Calculated properties

At the r2SCAN meta-GGA level, Cd3ZnAs4O14 [C2, #5] shows a volume per atom of 13.2 Å³/atom.

In the lab, Cu on SiO2 shows a work of adhesion of 0.474 J/m² (1423 K, liquid metal, in high vacuum, sessile drop). According to r2SCAN+rVV10, Cu(001)/SiO2(0001) (quartz structure) (remark: this method failed a lab check: a work of adhesion's change between two substrates) has an ideal work of separation of 0.33 J/m^2, a work of adhesion W_ad (at most 2γ_metal) of 0.33 J/m^2 and a contact angle of 147 deg.

At the HSE06 hybrid DFT level, a Ca_Y-N_O pair in cubic Y2O3 [Ia-3, #206] (remark: the host may rearrange around Ca_Y–N_O(+5); Ca_Y–N_O(+5) may not be converged; the host may rearrange around Ca_Y(+1)) shows a complex binding energy ((Ca_Y–N_O)••••• from Ca_Y• + N_O••••, positive if bound) of 1.27 eV.

According to r2SCAN+U, CsMoP2O7 [P21/c] (remark: One compound that might be among its lowest competing phases, Cs3Mo5O4(P2O7)3 (from the Materials Project, space group P31c, with 78 atoms in its primitive cell), went uncalculated, so the energy above the hull may be too low) has an E_hull of 0.0 meV per atom.

At the r2SCAN+rVV10 level, Pt2MnTe6 [C2/m, #12] shows a magnetic moment on the manganese atom of 3.69 μB.

According to r2SCAN meta-GGA, ZnVTi2 [P4/mmm, #123] has an incompressibility of 121 GPa.

According to r2SCAN meta-GGA, LiN [Immm] has a maximum phonon energy of 190 meV.

At the HSE06 hybrid DFT level, PtRaCl6 [R-3m, #166] (biaxial ε_∥ = -0.75%, (0001) plane) shows a lattice strain Δd/d_0 of the (0001) planes of 0.382 %.

At the HSE06 hybrid DFT level, Cu on Al's site in AgCuAl2Te4 [I-42m] shows a (−1/−2) thermodynamic transition level above the valence band edge of 0.58 eV and a (−1/−2) thermodynamic transition level below the conduction band edge of 0.91 eV.

According to r2SCAN+rVV10, C16H11CdIN2O [P-1, #2] has a N 2p orbital occupancy per atom of 3.5, an occupied N 2p band centre relative to the VBM of -4.96 eV, a H 1s orbital occupancy per atom of 0.7, an occupied H 1s band centre relative to the VBM of -6.49 eV, a Cd 4d orbital occupancy per atom of 10 and an occupied Cd 4d band centre relative to the VBM of -7.53 eV.

At the HSE06 hybrid DFT level, AuLaO2 [Pnnm, #58] shows a volume per atom of 17.1 Å³/atom.

At the HSE06 hybrid DFT level, the (001) face of AlKS2 [C2/c, #15] (film thickness 7.6 Å) shows a γ_surf of 0.53 J/m^2.